formula; symmetry; case; theory; driving force to decompose in water at pH 7 and 1.23 V [eV per atom]; share of its atoms other than O and H that dissolve or leave as gas at pH 7 and 1.23 V [%]; volume of the solids with oxygen that it turns into at pH 7 and 1.23 V, over its own
Pd2Sc23Ga7O48 (palladium scandium gallium oxide); P1, triclinic; pH: 7; a Pourbaix diagram (r2SCAN, with tabulated energies of ions and oxides); 0.03; 0.00; 1.0